We ran TASK on AgSbO<sub>3</sub> (#227) (at the r2SCAN geometry) and found that its computed band gap is 1.65 eV. In experiments on it, the band gap is 2.3 eV (powder, spectroscopic ellipsometry).
When Li2Pb3CeSe6 (C2/m, #12) is calculated with r2SCAN+rVV10, the computed band gap is 0.55 eV.